Formula & Space group & System & Method & Remark & Result & measured \\
\hline
Pb4Sn2Sb2O13 & Imm2 & - & DFT (r2SCAN) & - & Bader volume averaged over Pb sites 21.5 Å^3; Bader volume averaged over Sn sites 9.9 Å^3; Bader volume averaged over Sb sites 8.9 Å^3; Bader volume averaged over O sites 13.4 Å^3 & - \\
IrRuY2 & Fm-3m, no. 225 & - & DFT (r2SCAN) & - & unscreened Drude ħω_p 6.46 eV; lowest bulk plasmon energy 11.02 eV; localised surface plasmon Q factor (−ε_1/ε_2) for 633 nm light 0.66; solar energy absorption of an opaque layer 39 %; visible light transmission (VLT) through a 10 nm film 45 %; average interband contribution to Im(ε) in the 800–2500 nm range 21 & - \\
In2Mg4N (101) surface & I41/amd, no. 141 & top layer Mg, then MgN, Mg and In & DFT (r2SCAN) & - & work function 3.41 eV & - \\
Ta6Bi2O19 & P63/mcm, no. 193 & - & DFT (r2SCAN) & elastically unstable & ρ 8.65 g/cc & - \\
ordered Hf0.75Zr0.25O2 & I-42m, no. 121 & substitutional Co impurity at the Hf site (Co_Hf), crystallographic site 4d, (x, y, z) = (0, 0.5, 0.25) & r²SCAN with HSE06 band edges & further charges may be stable & zero-phonon line for electron capture in charge state -1 3.77 eV; structural relaxation energy after a defect of charge -1 captures an electron 1.08 eV; average vibrational quantum for electron capture by a centre of charge -1 58 meV; lower bound to the Huang-Rhys S factor for electron capture at a centre in charge state -1 18.6; classical barrier for nonradiative electron capture in the -1 charge state 1.66 eV; emission peak energy for radiative electron capture in charge state -1 2.68 eV & - \\
TmPtGa & Pnma & - & DFT (r2SCAN) & - & shear modulus 36.4 GPa; modulus of elasticity 100 GPa; ν 0.37; ρ 12.8 g/cc; bulk modulus −V(∂P/∂V) 128 GPa; universal anisotropy index (5G_V/G_R + K_V/K_R − 6) 1.1 & - \\
K2UO4 (potassium uranate) & I4/mmm, no. 139 & - & DFT (r2SCAN) & - & cell volume per atom 17.8 Å³/atom & volume 17.62 Å³/atom (diffraction) \\
(OF2)(PF5) & P1 & - & hybrid DFT (HSE06) & - & computed minimum direct energy gap 6.34 eV & - \\
PbWF6 & Fm-3m & - & DFT (r2SCAN) & - & frequency of the lowest Γ-point optical mode (negative values denote imaginary frequencies) -30.78 cm-1 & - \\
Pt3CoLa2Si4 & P-4m2, no. 115 & - & DFT (r2SCAN) & - & 5d-projected electron count per Pt site in the occupied bands 8.9; band center ε_5d − E_F of occupied Pt states -4.39 eV; 3p-projected electron count per Si site in the occupied bands 2.9; band center ε_3p − E_F of occupied Si states -3.77 eV & - \\
Ir3Lu2Si5 & Ibam, no. 72 & - & DFT (r2SCAN) & - & ε_1 at 633 nm 2.7; imaginary part of the dielectric function at 633 nm 13 & - \\
Ba3MnTa2O9 (barium manganese tantalate) & P-3m1, no. 164 & - & r²SCAN+U & - & bulk modulus 147 GPa & - \\
C28H18N6 & P-1 & - & mTASK & - & computed bandgap energy 0.26 eV & - \\
ZnCdCaSi2 & I-4m2, no. 119 & - & DFT (PBEsol) & - & cell volume per atom 19.3 Å³/atom & - \\
BaSbO2Cl & Cmcm & electrons & r²SCAN + spin-orbit coupling & - & maximum power factor divided by relaxation time at 300 K 9.8 ×10¹⁰ W/(m K² s); maximum power factor divided by relaxation time at 600 K 20 ×10¹⁰ W/(m K² s); maximum power factor divided by relaxation time at 900 K 29 ×10¹⁰ W/(m K² s) & - \\
ZnNi2Sr & R-3m, no. 166 & - & DFT (r2SCAN) & - & cell volume per atom 19.3 Å³/atom & - \\
Zn2SrO3 & Immm, no. 71 & interstitial H atom (H_i) & hybrid DFT (HSE06) & further charges may be stable & (1−/1+) transition level above the valence band 2.89 eV; (1−/1+) transition level below the conduction band 0.10 eV & - \\
RbPdInCl6 & P312 & - & r²SCAN+rVV10 shifted to the HSE06 gap & - & threshold energy for direct absorption of 1 per micrometer 2.80 eV; computed onset–gap separation (E_onset − E_gap) 0.04 eV; threshold energy for direct absorption of 10 per micrometer 4.32 eV; α_dir(589 nm) 0.00 per μm; theoretical maximum power conversion efficiency of a 0.5 μm thick solar cell from direct absorption 2.7 % & - \\
SnHf2S3Se3 & P3m1, no. 156 & biaxially strained by +3% in the (0001) plane, cell otherwise fixed & vdW-DF-C09 & - & E_strained − E_unstrained 19.75 meV atom⁻¹; average of the two in-plane principal stresses (tension taken as positive) 4.311 GPa & - \\
ScCoIrGa & F-43m & - & DFT (r2SCAN) & - & average net Bader charge per Sc atom 1.54 e; average net Bader charge per Co atom -0.24 e; average net Bader charge per Ir atom -1.63 e; average net Bader charge per Ga atom 0.33 e & - \\
NbNi4Ru & F-43m & - & DFT (r2SCAN) & - & average net Bader charge per Nb atom 1.39 e; average net Bader charge per Ni atom -0.25 e; average net Bader charge per Ru atom -0.38 e & - \\
HgGe4Br8 & C2/m, no. 12 & - & r²SCAN+rVV10 & - & Bader volume averaged over Hg sites 45.8 Å^3; Bader volume averaged over Ge sites 18.1 Å^3; Bader volume averaged over Br sites 35.7 Å^3 & - \\
Ca5Au2Cd & I4/mcm & - & DFT (r2SCAN) & - & computed E_g (with SOC) 0.00 eV & - \\
Pt9Mg2Ca & R-3m, no. 166 & - & DFT (r2SCAN) & - & a-axis length 5.288 Å; unit-cell parameter c 26.16 Å & - \\